- M-type hexaferrite SrFe₁₂O₁₉: DFT-PBE spin magnetic moment of Fe 3.42 μB, spin magnetic moment of O 0.35 μB
- spinel FeCr₂S₄ [Fd3̄m]: HSE06+D3 (remark: D3 may have made this false) spin magnetic moment of Fe 3.41 μB, spin magnetic moment of Cr 2.78 μB; vs experiment: ordered moment 4.2 μB (for Fe, at 4.2 K, by neutron diffraction, on a powder), ordered moment 2.9 μB (for Cr, 4.2 K, neutron powder diffraction)